Mg3P2 (Ia-3, Z = 16, diffraction) by measurement -> volume of the unit cell 1732 Å³
La3SbI3 (I4132, Z = 8, diffraction) by measurement -> volume of the unit cell 2087 Å³
LiH2C2O3 (P21/c, 32 atoms per cell, 120 K, diffraction) by measurement -> volume of the unit cell 290.2 Å³
ErB2C2 (P4/mbm, Z = 2, diffraction) by measurement -> volume of the unit cell 99.72 Å³
La21Fe8Sn7C12 (Fm-3m, Z = 4, 293 K, diffraction) by measurement -> volume of the unit cell 4577 Å³
MnNi (P4/mmm, 2 atoms per cell, diffraction) by measurement -> volume of the unit cell 23.77 Å³
Li2S (antifluorite, Fm-3m, 12 atoms per cell, ambient conditions) by measurement -> volume of the unit cell 186.7 Å³
C5H6ON2S (P21/c, Z = 4, 295 K, diffraction) by measurement -> volume of the unit cell 633.9 Å³
CrSi2 (C40, P6222, 9 atoms per cell, as cast, x-ray powder diffraction) by measurement -> volume of the unit cell 108.2 Å³
BaNaAlF6 (Pna21, Z = 8, diffraction) by measurement -> volume of the unit cell 1003 Å³
GdSF (P4/nmm, 6 atoms per cell, single crystal, 293 K, single-crystal X-ray diffraction) by measurement -> volume of the unit cell 100.7 Å³
NH4BPO4F (cubic, P213, Z = 4) by measurement -> volume of the unit cell 437.5 Å³
NbSeI (F-43m, 48 atoms per cell, diffraction) by measurement -> volume of the unit cell 1246 Å³